crystal & space group & system & method & result & experiment \\
\hline
Ag$_5$GeTe$_6$ & C2/m & - & r2SCAN+rVV10 & wavelength of the reflectance dip 490 nm; dip reflectance 36 % & - \\
hexagonal boron nitride & - & under +1.5% shear between [0001] and [1-100] & evGW@r2SCAN & theoretical direct band gap 7.203 eV & BN (hexagonal (layered), P63/mmc): smallest direct gap = 6.42 eV (film, 300 K, photocurrent excitation spectroscopy) \\
Ga$_2$Ag$_2$Y & I4/mmm & - & r²SCAN & elastic stiffness constant C$_{11}$ 121 GPa; elastic stiffness constant C$_{12}$ 66.5 GPa; elastic stiffness constant C$_{13}$ 79.6 GPa; elastic stiffness constant C$_{33}$ 127 GPa; elastic stiffness constant C$_{44}$ 37.2 GPa; elastic stiffness constant C$_{66}$ 36.0 GPa & - \\
Al$_4$InAgTe$_8$ & C2 & - & r2SCAN+rVV10 & B/G ratio 1.85; longitudinal wave velocity 3.38 km/s; shear wave velocity 1.90 km/s; mean sound velocity v$_m$ 2.11 km/s; Debye temperature θ$_D$ 198 K; amorphous limit of the lattice thermal conductivity 0.40 W/(m K) & - \\